Calculated properties

BaLaGaO4 [#19]; GW (G₀W₀@r2SCAN); computed band gap 6.28 eV
La2YAlO6 [Cmc21]; r2SCAN+rVV10; computed band gap 4.48 eV
scandium digermanide [#63], (001) facet, t_film = 9.4 Å; HSE06 hybrid DFT; computed band gap 0.00 eV; vs observed: bulk ScGe2 (Cmcm): band gap = 0 eV (a metal, no gap)
pyrochlore Y2Ge2O7 [Fd-3m]; evGW0; computed band gap 6.10 eV
RbAgZnCl4 [#11]; r2SCAN+rVV10; computed band gap 3.55 eV
CoCl2 [P-3m1]; M08-SO; computed band gap 7.95 eV; vs observed: CoCl2 (R-3m): optical gap = 3.35 eV (single crystal, charge-transfer absorption edge)
K2Cu2ZrTe4 [#21]; HSE06 hybrid DFT; computed band gap 1.74 eV
Zr4IrZn [#97]; r2SCAN meta-GGA; computed band gap 0.00 eV
KCoAu3(CN)6 [#149]; HSE06 hybrid DFT; computed band gap 2.86 eV
In2BiP [#122]; HSE06 hybrid DFT (remark: without spin-orbit coupling); computed band gap 0.00 eV
Rb2Ag2NpSe4 [#12]; HSE06 hybrid DFT; computed band gap 1.40 eV
Hf3Zr6Ti3Fe2Se4 [#157]; rVV10; computed band gap 0.00 eV
In2TaNbO8 [#3]; LAK; computed band gap 3.87 eV
Y5AgSe8 [#82]; HSE06 hybrid DFT; computed band gap 2.37 eV
SbAsO4 [I41/a]; r2SCAN+rVV10; computed band gap 2.54 eV
Pb7Bi4Se13 [#12]; HSE06 hybrid DFT; computed band gap 0.95 eV; vs observed: band gap = 0.29 eV (monoclinic)
Ra(BF4)2 [#12]; HSE06 hybrid DFT; computed band gap 10.41 eV
Rb3UNp3S8 [#166]; HSE06 hybrid DFT; computed band gap 1.35 eV
CsTh2P3 [#164]; HSE06 hybrid DFT; computed band gap 1.34 eV
ScCoGa5 [#123]; r2SCAN meta-GGA; computed band gap 0.00 eV
Mn2CoB2 [Cmmm]; optB88-vdW; computed band gap 0.00 eV
Sc3HfSb2C2 [P3m1]; DFT-LDA; computed band gap 0.00 eV
ScAgP2Se6 [#163], sheet, number of layers: 2; rVV10; computed band gap 1.55 eV
AgCuSnTe3 [#11], (010) facet, t_film = 4.3 Å; HISS; computed band gap 0.52 eV
FrCl5 [C2/m]; r2SCAN+rVV10; computed band gap 2.50 eV
Sr2Zr7O16 [#148]; r2SCAN meta-GGA; computed band gap 4.58 eV
Mn6Te5S [#146], under uniaxial strain of +0.8% in the [11-20] direction; PBEsol+DMFT; computed band gap 1.60 eV
Cs2TaOBr5 [#107], under 6 GPa; DFT (PBEsol); computed band gap 1.34 eV
Co2PtNi3 [#156]; PBEsol+SOC; computed band gap 0.00 eV
MnMoTeO6 [#18]; HSE06 hybrid DFT; computed band gap 3.25 eV
Fr2Ag2ZrSe4 [#21]; HSE06 hybrid DFT; computed band gap 2.63 eV
Y6Zn3AlGa2 [#71]; r2SCAN meta-GGA; computed band gap 0.00 eV